Calculated properties

magnesium rhodium phosphide MgRhP [Pnma] / r2SCAN / mean Bader charge (Mg) 1.66 e / mean Bader charge (Rh) -0.72 e / mean Bader charge (P) -0.93 e
high-pressure clinoenstatite (MgSiO3) [C2/c] / PET-MAD-S 1.6 (machine-learned potential) / lowest optical phonon at the zone centre (negative if imaginary) 169.1 cm⁻¹
magnesium mercury sulfide MgHg3S4 [P-43m], hole transport / HSE06 + SOC / Seebeck coefficient at 300 K (doping 1e+18 per cm³) 619 μV/K / Seebeck coefficient at 300 K (doping 1e+19 per cm³) 421 μV/K / Seebeck coefficient at 300 K (doping 1e+20 per cm³) 226 μV/K / Seebeck coefficient at 300 K (doping 1e+21 per cm³) 72 μV/K
Y3CS2 [C2/m] / r2SCAN / field gradient Vzz (C) 0.07 ×10²¹ V/m² / field gradient's asymmetry (C) 0.02
holmium ruthenium silicide HoRu2Si2 [I4/mmm], (100) surface plane, film thickness 4.1 Å / optPBE-vdW / net moment 0.70 μB/atom
Rb2SnI2Cl2 [I4/mmm] / r²SCAN + SOC / valence spin splitting 0.00 meV / valence spin splitting coefficient α 0.00 eV Å / conduction spin splitting 0.00 meV / conduction spin splitting coefficient α 0.00 eV Å
L13 Pt3Cu / r2SCAN / nearest neighbours (Pt–Cu) 2.72 Å / nearest neighbours (Pt–Pt) 2.72 Å
lanthanum osmium hydride LaOsH6 [R-3m], fixed ThOsH6 cell / HSE06 / calculated band gap 0.00 eV
K2Mg2TeO6 [C2/m] / r2SCAN / quadrupole coupling size (Mg) 5.54 MHz / highest NQR line (Mg) 1.64 MHz / field gradient Vzz (Te) 3.25 ×10²¹ V/m² / field gradient's asymmetry (Te) 0.16
platinum palladium germanide Pt2PdGe [Fmmm], fixed Pt2NiGe cell / PBEsol (remark: doubtful) / phonon-limited resistivity at 300 K 37.3 μΩ cm
CaAuIn5 intermetallic [P4/mmm] / r2SCAN / interband ε2 (0.5 eV) 93 / interband ε2 (0.75 eV) 54 / interband ε2 (1 eV) 38 / interband ε2 (1.25 eV) 38 / interband ε2 (1.5 eV) 36 / interband ε2 (2 eV) 21
TiO2-II [Pbcn], O vacancy / r²SCAN with HSE06 band edges (remark: further charges may be stable) / zero phonon line (hole capture at charge +1) 3.70 eV / relaxation energy (hole capture at charge +1) 0.65 eV / mean phonon energy (hole capture at charge +1) 83 meV / lower bound on the Huang Rhys factor (hole capture at charge +1) 7.7 / classical barrier to nonradiative capture (hole capture at charge +1) 3.62 eV / emission peak if radiative (hole capture at charge +1) 3.06 eV
MgZn4Se3Te2 [Cm], (001)-plane biaxial strain: +1% / r2SCAN / calculated band gap 1.76 eV
cadmium zinc selenide Cd3Zn2Se5 [I-4m2] / PET-OMAD-S (machine-learned potential) / bulk modulus 55 GPa
Na4Ag2AsP [Amm2], evaluated at temperature T = 300 K / r2SCAN / lattice thermal conductivity (a) 1.6 W/(m K) / lattice thermal conductivity (b) 1.2 W/(m K) / lattice thermal conductivity (c) 1.3 W/(m K)
NaSbSe2 [C2/c] / r²SCAN+rVV10 / energy above hull 0.0 meV/atom / cohesive energy 3.08 eV/atom / density 4.76 g/cm³ / formation energy with spin-orbit coupling -0.746 eV/atom; vs experiment: NaSbSe2 (β, NaCl type, high-temperature modification, Fm-3m): density = 4.73 g/cm³ (X-ray density)
AgBi2CuO2S2 [P-4m2] / r²SCAN shifted to the HSE06 gap / calculated onset above band gap 0.32 eV / onset of direct absorption at 10 per μm 2.61 eV / direct absorption at 589 nm 3.3 per μm / efficiency of an ideal solar cell 0.5 μm thick by direct absorption 21.2 %
Ba5Cu2Cr2O7Te2 [I4/mmm] / HSE06 / calculated least direct gap 1.57 eV
hafnium titanium nickel silicide HfTiNi2Si2 [R3m], (11-20) surface plane, film thickness 9.9 Å / HSE06 (remark: doubtful: it includes the strain energy of another functional's geometry) / surface energy 2.56 J/m2
film of hexagonal Al5C3N (0001) on monoclinic ScAl3N4 (010) [wurtzite (11-20)] / r²SCAN+rVV10 with HSE06 band edges / valence offset (film less substrate) 1.14 eV / conduction offset (film less substrate) -1.60 eV
Zn2GaPN4 [I-4] / HSE06 / calculated least direct gap 4.41 eV / calculated band gap with spin-orbit coupling 3.88 eV
MnCu4Hg5 [P4/mmm], +1.2% biaxial strain in the (001) plane / r2SCAN / density of states within about 0.2 eV of the Fermi level 0.285 states/eV per atom / spin polarisation near the Fermi level -14.09 % / largest spin moment on one atom 4.139 μB / mean in-plane stress, positive in tension 0.597 GPa
indium tantalate [C2] / r2SCAN / energy of formation -2.62 eV/atom
titanium copper gallium antimonide Ti10CuGa2Sb5 [Cm], (101) surface plane / r²SCAN+rVV10 / surface energy 1.70 J/m2
iron trigallide [P4_2/mnm] / r²SCAN + SOC (remark: The undoped crystal's own electrons and holes change the coefficient by 10 μV/K or more up to 10¹⁹ per cm³ at 600 K and up to 10²⁰ at 900 K, and the second set's often at heavier doping and lower temperature too. Those values, of which some even have their sign reversed, hang on the gap, and on giving electrons and holes the same relaxation time. HSE06 gives these bands a gap of 0.94 eV) / undoped conductivity over relaxation time (300 K) 3.4e-05 ×10¹⁸ per Ω m s / undoped conductivity over relaxation time (600 K) 0.031 ×10¹⁸ per Ω m s / undoped conductivity over relaxation time (900 K) 0.36 ×10¹⁸ per Ω m s
SbSiTe3 [R-3], substitutional iodine on the tellurium site (ITe), under the most favorable growth conditions for the defect / r²SCAN+rVV10 with HSE06 band edges / formation energy with Fermi level at valence band top (charge +1) 0.84 eV / formation energy with Fermi level at valence band top (charge -1) 2.51 eV
Sr3Ca3Pd4 intermetallic [Amm2] / r2SCAN / unscreened plasma energy of free electrons 2.15 eV / least unscreened plasma energy over polarisations 1.83 eV / lowest plasmon 7.08 eV / plasmonic quality −ε1/ε2 at 633 nm 0.52 / sunlight absorbed by an opaque piece 42 % / daylight through a 10 nm film 40 %
Rb2SiS3 [C2/m] / r2SCAN / volume 30.0 Å³/atom; vs experiment: volume = 29.48 Å³/atom (296 K, diffraction)
Na2ZnCl2F2 [C2/m] / r2SCAN / energy above hull 25 meV/atom / cohesive energy 3.44 eV/atom / density 3.06 g/cm³
Au2Ag2Ga intermetallic [P4/mbm] / PBEsol+SOC / density of states within about 0.2 eV of the Fermi level 0.331 states/eV per atom
vanadium oxydifluoride [Imm2], AFM ↑↓↑↓ / LDA+U / largest spin moment on one atom 0.764 μB / energy relative to the parallel start -0.259 meV per V atom
fluorite-type PtIn2 (110)/titanium dioxide (110) (P4_2/mnm) stack / r²SCAN+rVV10 (remark: this method failed a lab check: work of separation) / work of separation 0.92 J/m²